Computed values

La3ZrSb5 (P6_3/mcm) | DFT (r2SCAN) | magnetic moment: 0.0 μB per atom
Sc2OS (P6_3/mmc) | DFT (r2SCAN) | D_calc: 4.04 g/cm3 | energy above the convex hull of competing phases: 139 meV atom⁻¹ | cohesive energy: 5.99 eV atom⁻¹ | density of states at the Fermi level: 0.13 per eV per atom
LaMn4Sn2 (P4_2/mnm) | DFT (r2SCAN) | mean atomic volume: 21 Å^3/atom
ZnGeN2 (P-6m2) | PBE+D3(BJ) | mean atomic volume: 13 Å^3/atom [experiment: ZnGeN2 (Pna21): volume = 11.40 Å³/atom (diffraction)]
CsMn4P3 (P4/mmm) | DFT (r2SCAN) | maximum atomic magnetic moment μ_max: 3.77 Bohr magnetons | Js: 0.00 T | magnetic energy difference ΔE = E_other − EFM (lowest-energy other order): -325 meV per magnetic atom
TlCu3S2 (C2/m) | r2SCAN, of the electrons alone, at long wavelengths | index of refraction (n): 3.395 | birefringence Δn: 0.218
SnZnSe2 (R3m), 2D slab, 3L | MACE-MPA-0+D3(BJ) (machine-learned potential) | energy of cleavage: 0.4 J/m2
titanium orthosilicate (Pmn2_1), point defect As_{O} (next to 1 Si and 2 Ti), x_As = 12.5% | PBE+D2 | computed HOMO-LUMO energy gap ΔEHL: 0.000 eV
CdZnSeTe (P3m1) | PET-OMAD-S (machine-learned potential) | lowest zone-center optical phonon frequency (negative if imaginary): 34.34 cm-1
AgZn2InTe4 (I-42m) | hybrid DFT (HSE06) | computed Eg: 1.5 eV
ZrZn (Pmma) | DFT (PBEsol) (remark: doubtful: the cell and its end members may not have kept one structure) | ΔE_mix vs. P63/mmc Zr and P63/mmc Zn: -298.8 meV atom⁻¹
La2ZrS5 (Pnma), point defect H_{i} | the study of a defect (r2SCAN, against HSE06's band edges) | defect formation enthalpy at mid-gap EF under the growth conditions most favourable to the defect: 1.19 eV | defect formation energy of interstitial hydrogen in the +1 charge state for EF at the top of the valence band: 0.25 eV